potassium nitrite (KNO2) in P2_1/c by r2SCAN → ΔH_f -0.98 eV per atom [observed: KNO2 (phase not stated): formation enthalpy = -370.2 kJ/mol (298 K)]
LaKGeS4 in P2_1 by HSE06 → calculated lowest direct bandgap 3.50 eV, calculated electronic band gap E_g with SOC included 3.33 eV [observed: band gap = 3.4 eV (monoclinic), band gap = 3.34 eV]